Computed values

Task: estimate the r2SCAN result for Sc6CrO12 in R-3.
Answer: ΔH_f -3.33 eV per atom

Q: What does HSE06 give for Br₆TeTl₂ in P4/mnc?
A: The ΔH_f is -0.67 eV per atom.

Task: estimate the r2SCAN result for BaPdZn₃ in Cmcm.
Answer: ΔH_f -0.34 eV per atom

Q: What does r2SCAN give for FeSiV₆ in Pm3̄?
A: The ΔH_f is -0.28 eV per atom.

Q: What does LDA give for AgGaMg₂Te₄ in I4̄2m?
A: The ΔH_f is -0.50 eV per atom.

As measured, YGa2 (P6/mmm) has a formation enthalpy of -204 kJ/mol (by direct synthesis calorimetry).
Q: What does MACE-MPA-0 (a learned potential that was trained on PBE), at its own relaxed structure and not DFT's give for YGa2 in P6/mmm?
A: The ΔH_f is -0.68 eV per atom.

Q: What does r2SCAN give for Cu₂NiP in R3m?
A: The ΔH_f is -0.14 eV per atom.

Task: estimate the r2SCAN result for Pd₇Te in Fm3̄m.
Answer: ΔH_f -0.12 eV per atom

Q: What does r2SCAN give for La3CuSnS7 in P63?
A: The ΔH_f is -1.79 eV per atom.

Q: What does LDA give for BiCd₂Cs₂P in P4mm?
A: The ΔH_f is -0.35 eV per atom.

Q: What does SCAN give for ZnSnSeTe in Amm2 (remark: doubtful: it includes the strain energy of another functional's geometry)?
A: The ΔH_f is -0.08 eV per atom.

Q: What does r²SCAN+D3(BJ)-ATM give for K6Au2SeS3 in R3 (remark: doubtful: it includes the strain energy of another functional's geometry)?
A: The ΔH_f is -1.17 eV per atom.

Q: What does r2SCAN give for Ba₃GaO₅ in I4/mcm?
A: The ΔH_f is -2.52 eV per atom.

Q: What does LDA give for Rb2TiBr2Cl4 in I4/mmm (remark: doubtful: it includes the strain energy of another functional's geometry)?
A: The ΔH_f is -1.93 eV per atom.

Q: What does PBEsol give for Hf4C3O in Cmmm?
A: The ΔH_f is -1.47 eV per atom.

Task: estimate the revTPSS result for AlGeNd in I4₁md.
Answer: ΔH_f -0.77 eV per atom

Task: estimate the rMS-RPBEl result for NbNi₂Sn in Fm3̄m.
Answer: ΔH_f -0.26 eV per atom

Task: estimate the r2SCAN result for Li₁₂MgNa₃O₄₈SiV₁₅ in P1.
Answer: ΔH_f -2.56 eV per atom

Task: estimate the r2SCAN result for Ni₂ScZr₂ in C2/m.
Answer: ΔH_f -0.36 eV per atom

Task: estimate the r2SCAN result for Ca7Ce8CrRe8H48 in F-43m.
Answer: ΔH_f -0.56 eV per atom

Q: What does r2SCAN give for La₂Sn₂Sr in P4/mbm?
A: The ΔH_f is -0.81 eV per atom.

Q: What does r2SCAN give for AuF₈Tl₂ in C2/m?
A: The ΔH_f is -1.69 eV per atom.

Task: estimate the r2SCAN result for WSi2N4 in R-3m.
Answer: ΔH_f -1.10 eV per atom

Q: What does MACE-MPA-0 (machine-learned potential) give for Sc3MnPb2 in P-3m1?
A: The ΔH_f is -0.21 eV per atom.